First-principles data

NiCeRbSe3 (Cmcm, orthorhombic) by r2SCAN+rVV10 shifted to the HSE06 gap -> theoretical E_onset − E_g 0.00 eV, threshold energy for direct absorption of 10 per micrometer 1.30 eV, α at 589 nm (direct transitions only) 11 per μm, η_max of an ideal 0.5 μm thick solar cell (direct transitions only) 33.2 %
Pt2PdF9 (C2, monoclinic) by r2SCAN and PBEsol+U -> maximum longitudinal piezoelectric coefficient e_33* 0.49 C/m², largest electromechanical coupling k_t² 3.0 %, largest effective e_31 of a substrate-clamped film 1.71 C/m²
GaTa2C MAX phase (P6_3/mmc, hexagonal), +1% biaxial strain in the (0001) plane by GAM -> cell volume per atom 14.2 Å^3/atom
TiPuF6 (P-1, triclinic) by r2SCAN+U -> E_form -3.85 eV/atom
CoMn2Si (F-43m, cubic), on the lattice of Mn2CoZn by r²SCAN -> N(E) within ~0.2 eV of E_F 0.625 states/eV per atom, mean Fermi speed 3.558 10⁵ m/s, spin polarization around the Fermi energy -42.77 %, highest spin moment of any atom 3.710 Bohr magnetons
Ba5GeBi2 (Pnma, orthorhombic) by r2SCAN+rVV10 -> E_form -1.02 eV/atom
P63/mmc Zr(10-10) on P3121 Se(10-10) by r2SCAN+rVV10 -> minimum atom–atom distance between film and substrate 2.47 Å, interface dipole Δ -1.44 eV
AgCaSr3 (Cm, monoclinic) by r²SCAN -> d ln M/d ln V -0.54
Mg2Ni4As3P (Amm2) by r²SCAN -> theoretical band gap E_g 0.00 eV
ScAu3O6 (P-1, triclinic), fluorine at the oxygen position, site 2i at 0.24 0.69 0.15, in equilibrium with the phases into which the crystal would decompose by r2SCAN with HSE06 band edges (remark: further charges may be stable) -> energy of defect formation with the Fermi level at the gap centre 1.86 eV
MnCaBaO4 (I4mm, tetragonal), +1.5% uniaxial strain along [001], other dimensions held by HSE06 -> magnetic moment 0.00 μB/atom
Pb4Se3Te (P2/c, monoclinic) by r²SCAN -> cell volume per atom 30.8 Å^3/atom
ZrK4Te4 (P4_2/nmc, tetragonal), at 300 K by r2SCAN+rVV10 -> median phonon MFP for thermal transport 21 nm, thermal-conductivity-weighted median phonon group velocity 1.1 km/s, thermal-conductivity-weighted median phonon lifetime 14 ps
RbO8 (P-1, triclinic) by v2-sregTM -> N(E) within ~0.4 eV of E_F 0.317 states/eV per atom
Y2PSe (I41/amd) by r²SCAN -> E_form -2.03 eV/atom
Pd2In3 (P-3m1) by r²SCAN -> minimum optical phonon frequency ω_min at the Γ point (imaginary modes negative) 90.24 1/cm
AcSI (R-3m, rhombohedral), at 300 K by r2SCAN+rVV10 -> lattice thermal conductivity along the a axis within a single 100 nm grain 2.8 W/m·K, grain-interior phonon thermal conductivity parallel to b at 100 nm grain size 2.8 W/m·K, intragranular κ_lat along the c axis (grain size 100 nm) 0.47 W/m·K
Al2InPd3 (P4/mmm, tetragonal) by r²SCAN -> 400–700 nm absorption cross section per volume of a sphere in water in the small-particle limit 29 μm²/μm³, 700–1350 nm absorption cross section per volume of a sphere in water in the small-particle limit 2.9 μm²/μm³
ilmenite-type magnesium metasilicate, missing oxygen atom, in the growth that favours it most by r2SCAN with HSE06 band edges -> formation energy (charge +2, Fermi level at VBM) -5.61 eV, formation energy (charge +1, Fermi level at VBM) -1.73 eV, formation energy (charge 0, Fermi level at VBM) 2.48 eV, formation energy (charge -1, Fermi level at VBM) 10.05 eV, formation energy (charge -2, Fermi level at VBM) 18.05 eV
rocksalt strontia by optB88-vdW (remark: doubtful) -> second-order elastic constant C12 46.03 GPa, Poisson's ratio from the Hill-averaged bulk and shear moduli 0.228, polycrystalline P-wave velocity 5.983 km/s [experiment: C12 43.5 GPa (rock salt, single crystal), Poisson's ratio 0.235 (isotropic average of measured elastic constants), longitudinal speed of sound 5.761 km/s (240 K, Hill average of single-crystal elastic constants)]
Mg2Sn2GeO8 (C2) by SevenNet-l3i5 (machine-learned potential) -> G_VRH 51.18 GPa, aggregate Young's modulus Y (VRH) 134.6 GPa, maximum zone-centre vibrational frequency of the computational cell 653.1 1/cm, mixing enthalpy with respect to C2/m Mg2Ge3O8 and C2/m Mg2Sn3O8 12.90 meV atom⁻¹, Poisson's ratio from the Hill-averaged bulk and shear moduli 0.315, polycrystalline P-wave velocity 6.100 km/s
Ir2VTi5 (P-4m2, tetragonal) by r2SCAN + spin-orbit coupling -> orbital moment μ_L of V for spins parallel to the c axis -0.017 Bohr magnetons
Ni8Pd2CoMn (I4mm, tetragonal) by r²SCAN -> N(E) within ~0.4 eV of E_F 0.948 states/eV per atom, spin polarization around the Fermi energy -66.19 %, highest spin moment of any atom 3.739 Bohr magnetons
SnCu2Ag (I-4m2, tetragonal), on the lattice of AgCu2Al by OFR2 -> theoretical band gap E_g 0.00 eV
Cs3Tl(SO4)2 (P-3m1) by r²SCAN -> shortest S–O distance 1.47 Å, shortest Tl–O distance 2.80 Å, shortest Cs–O distance 2.97 Å
Ir3Ti2Zr (P4/mmm, tetragonal) by r²SCAN -> theoretical band gap E_g 0.00 eV
WTiLa2S6 (P-1, triclinic) by r2SCAN+rVV10 -> cell volume per atom 21.6 Å^3/atom
AlPt2Mg3Y3 (P-62m, hexagonal) by r²SCAN -> ρλ figure of merit along the worst transport axis 29.9 ×10⁻¹⁶ Ω m²
Re2MnAc3N8 (P-3m1, trigonal) by r²SCAN -> electronic density of states at the Fermi level N(E_F) 0.17 per eV per atom
Bi2CaTe4 (R-3m, rhombohedral) by r2SCAN + spin-orbit coupling (remark: The undoped crystal's own electrons and holes change the coefficient by 10 μV/K or more up to 10¹⁸ per cm³ at 300 K, up to 10¹⁹ at 600 K and up to 10²⁰ at 900 K, and the second set's often at heavier doping and lower temperature too. Those values, of which some even have their sign reversed, hang on the gap, and on giving electrons and holes the same relaxation time. r2SCAN usually makes a gap too narrow. HSE06 gives these bands a gap of 0.16 eV) -> undoped Seebeck coefficient at 900 K in the density-of-states scattering model -58 uV/K
AgY3GeS7 (P6_3, hexagonal), at 300 K by r²SCAN -> lattice thermal conductivity along the a axis within a single 100 nm grain 0.92 W/m·K, grain-interior phonon thermal conductivity parallel to b at 100 nm grain size 0.92 W/m·K, intragranular κ_lat along the c axis (grain size 100 nm) 1.7 W/m·K
LiBe4P3 (R-3m), (10-14) surface by r²SCAN -> surface energy per unit area 0.55 J m-2